DFT results

## CsNa2BiBr6 (R3), +2.4% biaxial strain in the (0001) plane, other dimensions held
HSE06+BSE results
binding energy of the lowest zero-momentum exciton: 1.349 eV
optical gap (lowest bright exciton): 3.361 eV
refractive index at 589 nm including excitonic effects: 2.120

## KCaVO4 (Pna2_1)
DFT-HSE06 results
total magnetic moment per atom: 0.00 μ_B/atom

## BaSc2O2 (I4/mmm)
DFT-PBEsol results
mean atomic volume: 23.6 Å3/atom

## Pt5Zn3 (Pbam)
DFT (LDA) results
calculated band-gap energy: 0.00 eV

## CsRbHfTaON3 (Pbca), temperature: 300
Boltzmann equation in PET-MAD, on a structure that the potential relaxed and DFT didn't results
coherence fraction κC/κL at 300 K (MLIP, BTE): 48.64 %
Γ_4ph/Γ_total of heat-carrying modes (300 K, BTE, ML potential): 22.9 %
Λ at κ_cum/κL = 0.5 (MLP-based phonon BTE, 300 K): 2.8 nm
300 K lattice thermal conductivity (LTC) along a from the Peierls–Boltzmann equation using a machine-learned potential: 1.13 W m-1 K-1
lattice thermal conductivity κb at 300 K from BTE calculations with an ML potential: 1.11 W m-1 K-1
lattice contribution to the c-axis thermal conductivity at 300 K from Boltzmann transport theory with a machine learning potential (MLP): 1.13 W m-1 K-1

## In2Sn3S7 (P21/m), holes
r²SCAN with spin–orbit coupling results
remark: The undoped crystal's own electrons and holes change the coefficient by 10 μV/K or more up to 10¹⁸ per cm³ at 600 K and up to 10¹⁹ at 900 K, and the second set's often at heavier doping and lower temperature too. Those values hang on the gap, and on giving electrons and holes the same relaxation time. r2SCAN usually makes a gap too narrow. HSE06 gives these bands a gap of 1.02 eV
highest power factor normalised by the relaxation time at 300 K: 5.1 ×10¹⁰ W/(m K² s)
highest power factor normalised by the relaxation time at 600 K: 8.5 ×10¹⁰ W/(m K² s)
highest power factor normalised by the relaxation time at 900 K: 12 ×10¹⁰ W/(m K² s)

## Ca2Ag3 (Cmce)
DFT-r2SCAN results
Vzz(Ca): -1.21 ×10²¹ V/m²
η of the EFG at Ca: 0.43
unsigned quadrupole coupling constant (QCC) of Ca: 1.20 MHz
position of the highest-frequency peak in the calcium NQR spectrum: 0.251 MHz

## (10-10) Gd3CdAlS7 surface (P6_3), terminated by half a layer of Cd, with S beneath, from the bulk band edges
DFT-r2SCAN results
E_vac − E_VBM: 5.55 eV

## CrIn2SbO8 (Cmmm)
DFT-HSE06 results
calculated band-gap energy: 1.58 eV

## C4H18CaCl2O8 (C2/c)
r²SCAN with spin–orbit coupling results
spin-splitting energy ΔE (VB): 0.00 meV
valence-band spin-splitting coefficient α: 0.00 eV Å
spin-splitting energy ΔE (CB): 0.00 meV
conduction-band spin-splitting coefficient α: 0.00 eV Å

## zinc-blende gallium antimonide (F-43m)
HSE06+D3 results
calculated lowest direct bandgap: 1.11 eV
calculated band gap in the presence of spin-orbit coupling: 0.86 eV
ρ_calc: 5.75 g/cm^3
ΔE vs. competing phases: -186 meV atom⁻¹
observed: band gap 0.81 eV (zincblende, 4 K), band gap 0.67 eV (298 K), density 5.61 g/cm³ (cubic)

## Si7Ge2Sn5 (R3m)
DFT-r2SCAN results
E_f: 0.14 eV atom⁻¹

## Cu4CdHgCl8 (Amm2)
PET-OMat-S (machine-learned potential) results
remark: without LO-TO splitting
highest Γ-point phonon frequency: 241 cm⁻¹

## NaPH2Se2 (C2/m)
r²SCAN+rVV10 results
mean Na Bader volume: 9.9 Å³
mean P Bader volume: 12.9 Å³
mean H Bader volume: 10.4 Å³
mean Se Bader volume: 37.6 Å³

## SrCo2GeO6 (Cmcm), no spin
r²SCAN+U results
ρ_calc: 5.11 g/cm^3

## La6MoO12 (R-3)
r²SCAN+rVV10 results
bulk modulus B: 134 GPa